Experimentally, C14H4S12 (P-1) at ambient pressure has a volume of 15.67 Å³/atom (292 K, diffraction).
Q: What does rVV10 give for C$_{14}$H$_4$S$_{12}$ (P$\bar{1}$) (P = 4 GPa)?
A: The atomic volume is 13 Å^3/atom.

Task: estimate the r2SCAN+rVV10 result for Ag2SnTe3 (Immm).
Answer: atomic volume 26 Å^3/atom

Task: estimate the LAK result for YAgNiB$_2$C (I$\bar{4}$m2).
Answer: atomic volume 13 Å^3/atom

Task: estimate the r²SCAN result for Cd2TeSSe4 (C2/m) (2/2 SL).
Answer: atomic volume 25 Å^3/atom